Computed values

C5H2N3Cl (space group Pmm2, orthorhombic); r²SCAN+D4; formation enthalpy: 0.4 eV atom⁻¹
PrB6 (space group Pm-3m, cubic); r²SCAN (remark: 4f levels left out); calculated band-gap energy: 0.0 eV
MgCoGe (space group P4/nmm, tetragonal); GGA-PBEsol; magnetization M: 0.0 Bohr magnetons per atom
Cs6Cu2F9 (space group Cm); GGA-PBE; site magnetic moment (max.): 0.68 Bohr magnetons; J_s: 0.03 T; energy gain of the FM state over the most stable alternative spin configuration: 0.0 meV per magnetic atom
Na2HgS2 (space group I4/mmm, tetragonal); GGA-PBE; cell volume per atom: 27 Å³/atom
HfTaFe4 (space group P63mc, hexagonal); r²SCAN; formation enthalpy: -0.2 eV atom⁻¹
Ba2Y2Co4O11 (space group P4/mmm, tetragonal); r²SCAN; mass density: 6.33 g/cm³; ΔE vs. competing phases: 102 meV atom⁻¹; cohesive energy (E_coh): 5.56 eV atom⁻¹; N(E_F): 0.11 per eV per atom
Sc2InYN4 (space group R-3m, rhombohedral); GGA-PBEsol; c33: 368.8 GPa; c44: 105.3 GPa; ν_VRH: 0.241; longitudinal sound speed in the polycrystalline material: 7.717 km/s; transverse sound velocity v_t of the polycrystalline aggregate: 4.509 km/s; elastic-constant Debye temperature T_D: 645.0 K
BiSbSeTe2 (space group R3m, rhombohedral), isolated sheet, layer count 1; PBE+D3(BJ); cleaving energy: 0.4 J/m2
t-HfO2; GGA-PBE; formation enthalpy: -3.4 eV atom⁻¹; vs expt.: HfO2 (phase not stated): formation enthalpy = -271.5 kcal/mol (298 K)
Cs2NaAlF6 (space group P-6m2, hexagonal); r²SCAN; mass density: 4.11 g/cm³; ΔE vs. competing phases: 85 meV atom⁻¹; cohesive energy (E_coh): 4.49 eV atom⁻¹
(001) MoFe2B4 surface (space group Immm, orthorhombic), 18.8 Å thick layer; r²SCAN (remark: doubtful); electron work function: 4.4 eV
Cr2CCl2 (space group P-3m1); HSE06+D3; calculated band-gap energy: 2.5 eV
SrPtP (space group P63/mmc, hexagonal); r²SCAN; mass density: 7.89 g/cm³; ΔE vs. competing phases: 18 meV atom⁻¹; cohesive energy (E_coh): 4.86 eV atom⁻¹; N(E_F): 0.50 per eV per atom
NaTaO3 (space group R3c, rhombohedral); PBEsol, for one domain at 0 K; absolute c-axis piezoelectric strain coefficient d_33: 27.8 pC/N
hexagonal CoSe, double counting: fixed, kelvin: 600; PBEsol+DMFT at 600 K with a fixed double counting; magnetic-ion character at the poorer band edge in DMFT, set to 0 if gapless or if a wide band determines the gap: 0.0 %; average long-lived magnetic moment of the Co atoms from DMFT: 0.8 Bohr magnetons
wolframite-type MgWO4; rev-vdW-DF2; cell volume per atom: 11 Å³/atom; vs expt.: volume = 11.00 Å³/atom (diffraction)
Be3As2 (space group I-42d, tetragonal); diffusion Monte Carlo on cohesion (with LDA's fixed nodes); E_coh (DMC): 3.32 eV atom⁻¹
Na3As-type Na3Sb, (0001) plane strained biaxially by +2%; rSCAN; directionally averaged hole effective mass (harmonic mean): 0.294 m_0; strain energy: 3.987 meV atom⁻¹; average in-plane stress (tensile positive): 1.047 GPa
AlTaO4 (space group P-421m, tetragonal); r²SCAN; cell volume per atom: 10 Å³/atom; vs expt.: AlTaO4 (C2/m): volume = 11.73 Å³/atom (diffraction)
ordered PdSi0.5Ge0.5 (space group Pmc21, orthorhombic), (1+1) SL; PET-OMAD-S (machine-learned potential); cell volume per atom: 15 Å³/atom
NaAcSb2S (space group P4/nmm, tetragonal); r²SCAN+rVV10; magnetization M: 0.0 Bohr magnetons per atom
Ca2Co2GaGe5 (space group Ibam, orthorhombic), spin-paired calculation; r²SCAN; mass density: 5.86 g/cm³; cohesive energy (E_coh): 3.91 eV atom⁻¹; N(E_F): 0.427 per eV per atom
silicon containing 10^18.5 boron atoms per cm³ and grown at 1200 °C; HSE (25% exact exchange in Si, 33% in Ge) defect energies with mass action; log10 of the hole concentration in cm⁻³: 18.50; solute supersaturation Δμ: -0.448 eV
Gd2ScAs2 (space group P4/mbm, tetragonal); GGA-PBE; site magnetic moment (max.): 7.02 Bohr magnetons; J_s: 0.00 T; spin polarization ratio at the Fermi energy (absolute value): 0.0 %; energy gain of the FM state over the most stable alternative spin configuration: -17 meV per magnetic atom
Al2Te3 (space group Cc, monoclinic); r²SCAN+rVV10; magnetization M: 0.0 Bohr magnetons per atom
Ru2GeHf (space group P4/mmm); r²SCAN; cell volume per atom: 15 Å³/atom
BiSbTe3 (space group Cm), sheet, 2 layers; PBE+D3(BJ); cleaving energy: 0.5 J/m2
RbBeAs (space group P63/mmc, hexagonal); r²SCAN+rVV10; magnetization M: 0.0 Bohr magnetons per atom
CaHf2Se4 (space group P2/m, monoclinic); r²SCAN+rVV10, for the best-conducting or the mean polarisation; energy of the first plasmon for the polarisation of highest conductivity or averaged over polarisations: 1.74 eV
NiCuAl2 (space group P4/mmm, tetragonal); GGA-PBEsol; room-temperature resistivity: 6 μΩ cm
Ti2NbCN2 (space group I4mm, tetragonal); r²SCAN+SOC; c-axis resistivity–mean free path product: 16.31 10⁻¹⁶ Ω m²